At the DFT (r2SCAN) level, La6ScZn2 (space group C2/m) shows a Sc–Zn nearest-neighbor distance of 2.89 Å, a La–Zn nearest-neighbor distance of 3.17 Å and a smallest lanthanum–lanthanum separation d_min of 3.33 Å.
According to SevenNet-0 (machine-learned potential), cubic CdSe (space group F-43m) (+3% biaxial strain in the (111) plane) has a cell volume per atom of 31 Å³/atom. Measurements on unstrained CdSe (P63mc) find a volume of 28.05 Å³/atom (diffraction).
According to DFT (r2SCAN), Y2AlSn (space group P21/m) has a density of states at the Fermi level with spin-orbit coupling of 0.65 per eV per atom.
At the DFT (r2SCAN) level, Mn1 Pd4(110) surface (space group I4/m) (outermost layer a half-occupied layer of Mn, subsurface Pd) shows a γ_surf of 1.9 J m-2.
At the r2SCAN+rVV10 level, Rb2AgLuCl6 (space group Fm-3m) shows a mean Bader atomic volume of rubidium of 30.3 Å³, a mean Bader atomic volume of silver of 18.1 Å³, a mean Bader atomic volume of lutetium of 12.9 Å³ and a mean Bader atomic volume of chlorine of 32.3 Å³.
According to r2SCAN+rVV10, the (001) surface of Sc2Cl3 (space group C2/m) (remark: about 0.9 eV less on a face of like energy) has a surface electron affinity χ from a semilocal functional of 4.10 eV and a depth of the valence band maximum below the vacuum level in semilocal DFT of 4.82 eV.
At the hybrid DFT (HSE06) level, Cl3 Fe1 (space group P312) shows a theoretical bandgap of 2.9 eV.
According to r2SCAN + SOC, ordered Cs0.5Rb0.5CuSe (space group P21/m) has a valence-band spin splitting Δ_v of 0.00 meV, a valence-band spin-splitting constant of 0.00 eV Å, a spin splitting Δ_CB of 0.00 meV and a conduction-band spin-splitting coefficient α of 0.00 eV Å.
According to DFT (r2SCAN), Ag5 Ba6 Zn1 (space group Cmmm) has a perceptual lightness L* of 65, a CIE 1976 a* coordinate of -2, a b* of -19 and a CIELAB chroma C* of 19.
At the DFT (r2SCAN) level, Co3 Sc2 Ta1 (space group Cmmm) shows a C11 of 247 GPa, a C12 of 87.6 GPa, a C13 of 77.4 GPa, a C22 of 238 GPa, a C23 of 78.4 GPa and a C33 of 256 GPa.
At the DFT (r2SCAN) level, Al1 Mg2 Pt2 (space group C2/c) shows a plasma frequency of 3.81 eV, an rms electron group velocity at E_F of 6.55 ×10⁵ m/s, an electrical resistivity times electron MFP of 24.4 ×10⁻¹⁶ Ω m², a lowest plasma frequency ω_p of 3.08 eV, a Drude plasma energy (maximum over directions) of 4.92 eV and a ρλ product along the best axis of 16.4 ×10⁻¹⁶ Ω m².
At the DFT (r2SCAN) level, Au2 Si2 Sr1 (space group I4/mmm) shows a cell volume per atom of 20 Å³/atom. Experiment gives it a volume of 19.36 Å³/atom (diffraction).
According to hybrid DFT (HSE06), LiInSi2N4 (space group Pc) has a theoretical min. direct gap of 4.45 eV and a D_calc of 4.50 g/cc.
At the DFT (r2SCAN) level, the Hf_Ge-H_i complex in alpha-quartz GeO2 shows an E_b (energy cost of separating the pair) for Hf_Ge^0 + H_i^1+ -> (Hf_Ge-H_i)^1+ of 0.25 eV.
At the DFT (r2SCAN) level, Mn1 Pd1 Zr2 (space group P4/mmm) shows a Curie transition temperature of 1110 K, a T_ord (mean field) of 1550 K and a paramagnetic Curie temperature θ_p of 1550 K.
According to PET-MAD-S 1.6 (machine-learned potential), Al1 Nb1 Ti1 W1 (space group P4mm) has an E_f of -0.2 eV atom⁻¹.